Simulation summary

Y3CuGeSe7 (P63) was studied in r²SCAN, where its bandgap temperature coefficient dE_g/dT at 300 K equals -0.68 meV/K, its band gap ZPR equals -104 meV, its vibrational correction to the energy gap at 300 K including zero-point motion equals -249 meV, its change in band gap from 0 to 300 K equals -145 meV and its average high-frequency dielectric constant ε_∞ equals 8.40.
In experiments on PbSe (Fm-3m), the electronic permittivity is 22.9. rock-salt PbSe (Fm-3m) was studied in r²SCAN, where its bandgap temperature coefficient dE_g/dT at 300 K equals 0.23 meV/K, its band gap ZPR equals -7 meV, its vibrational correction to the energy gap at 300 K including zero-point motion equals 59 meV, its change in band gap from 0 to 300 K equals 66 meV and its average high-frequency dielectric constant ε_∞ equals 17.60.